Formula & Space group & Case & Functional & Average volume per atom [Å³ per atom] & measured \\
\hline
Sc$_5$TiPt$_6$ & Immm & - & r²SCAN & 17.5 & - \\
PbGeSi$_4$ & P3m1 & - & LDA & 22.7 & - \\
Li$_2$Cd$_2$Ag & P4/n & 2 + 2 superlattice & PET-MAD-S 1.6 (machine-learned potential) & 17.9 & - \\
C$_8$H$_6$O$_4$S$_2$W & P$\bar{1}$ & at 2 GPa & rVV10 & 11.7 & C8H6O4S2W (P-1) at ambient pressure: volume = 13.60 Å³/atom (100 K, diffraction) \\
FeAsP & P2/m & - & r²SCAN & 13.8 & - \\
Au$_5$InP & P4/mmm & - & PET-OMat-S (machine-learned potential) & 18.9 & - \\
SnWF$_6$ & C2/c & - & r2SCAN+U & 15.7 & - \\
AlN & Pbam & - & r²SCAN & 10.6 & AlN (P63mc): volume = 10.43 Å³/atom (diffraction) \\